Simulation summary

formula & symmetry & functional & calculated electronic band gap [eV] & observed \\
\hline
WZ InP & - & hybrid DFT (HSE06) & 1.28 & InP (P63mc): band gap = 1.42 eV (nanostructure, 300 K, photoluminescence) \\
MoPu$_{3}$Ba$_{4}$O$_{12}$ & Im$\bar{3}$m, no. 229 & hybrid DFT (HSE06) & 1.46 & - \\